As measured, NbAs (tetragonal, I41md) has a bulk modulus of 179.6 GPa (powder, 300 K, high-pressure XRD). According to PBEsol, NbAs (niobium monoarsenide) (I4_1md, No. 109) (lattice fixed to that of NbP) has a compression modulus of 271 GPa. At the PBEsol level, ScCu2Al (Fm-3m) (on the lattice of ScCu2Ga) shows a compression modulus of 126 GPa. According to PBEsol, LiRuGa2 (Fm-3m) has a compression modulus of 132 GPa. At the PET-OMAD-S (machine-learned potential) level, ScNi2Ga (Fm-3m) shows a compression modulus of 138 GPa. According to r2SCAN+rVV10, K2W3Mo3Te6 (P2_1/m, No. 11) has a compression modulus of 37 GPa. At the r²SCAN level, EuOs2P2 (I4/mmm, No. 139) shows a compression modulus of 93 GPa. According to r²SCAN, GdIrPt (Imma) has a compression modulus of 193 GPa. At the rVV10 level, GeCdS2 (P4/mmm, No. 123) shows a compression modulus of 68 GPa. Experimentally, GeO2 (P42/mnm) at ambient pressure has a bulk modulus of 247 GPa (powder, diamond-anvil X-ray diffraction). At the PBEsol level, rutile GeO2 (P42/mnm) (at 6 GPa) shows a compression modulus of 261 GPa. Experiment gives Li2SO4(H2O) (P21) a bulk modulus of 31.3 GPa (single crystal, 298 K, Reuss value from measured single-crystal elastic constants). At the r²SCAN level, Li2SO4·H2O (P1) shows a compression modulus of 41 GPa. According to RPBE, AuGa2 (Fm-3m, No. 225) (lattice fixed to that of PtGa2) has a compression modulus of 106 GPa. At the r²SCAN level, SrRh4P3 (P4/mmm, No. 123) shows a compression modulus of 123 GPa. At the r²SCAN level, TaCoB2 (Pnma) shows a compression modulus of 314 GPa. At the PBEsol level, Ni4GeSi3 (R3, No. 146) shows a compression modulus of 185 GPa. According to PET-MAD-S 1.6 (machine-learned potential), TiInN2 (P4/mmm, No. 123) ((1,1) superlattice) has a compression modulus of 217 GPa. At the PBEsol level, B2 ZrRu (Pm-3m, No. 221) shows a compression modulus of 199 GPa. At the PET-OMAD-S (machine-learned potential) level, GeSi7 (R3m, No. 160) shows a compression modulus of 85 GPa. According to MACE-MPA-0 (machine-learned potential), MgCuO2 (P-4m2, No. 115) has a compression modulus of 120 GPa. According to MACE-MPA-0 (machine-learned potential), Ta2VWC2 (P3m1, No. 156) has a compression modulus of 285 GPa. At the PET-OMAD-S (machine-learned potential) level, alpha-TiAu shows a compression modulus of 150 GPa. At the r2SCAN+rVV10 level, Ba3V2O5I2 (I4/mmm) shows a compression modulus of 44 GPa. According to r2SCAN+rVV10, LaBi2O4Cl (P4/mmm, No. 123) has a compression modulus of 76 GPa. According to r²SCAN, Ta3Cr3BP2 (P-62m, No. 189) has a compression modulus of 268 GPa. At the PBEsol level, Na2Te (Fm-3m) (-3% uniaxial strain along [001]) shows a compression modulus of 21 GPa. In the lab, Mg (P63/mmc) shows a bulk modulus of 36.8 GPa (hcp, powder, 300 K, energy-dispersive synchrotron XRD). According to PET-OMAD-S (machine-learned potential), alpha-elemental magnesium has a compression modulus of 35 GPa. At the PBEsol level, TaZr2C2N (P3m1, No. 156) shows a compression modulus of 273 GPa. According to r²SCAN, V5Be2B4 (Immm, No. 71) has a compression modulus of 211 GPa. According to PBEsol, BaS3 (barium trisulfide) (P-42_1m, No. 113) ((110)-plane biaxial strain: -2%) has a compression modulus of 48 GPa. At the PET-OMAD-S (machine-learned potential) level, Cs2AgInCl6 double perovskite (Fm-3m) shows a compression modulus of 32 GPa. According to rigid-ion Morse (force field), Ti2GeSiO8 (C2/m, No. 12) has a compression modulus of 260 GPa. According to PBEsol, Ga3P2Sb (I-4m2, No. 119) has a compression modulus of 71 GPa. At the LDA level, BaH2 (barium dihydride) (Fm-3m, No. 225) shows a compression modulus of 33 GPa.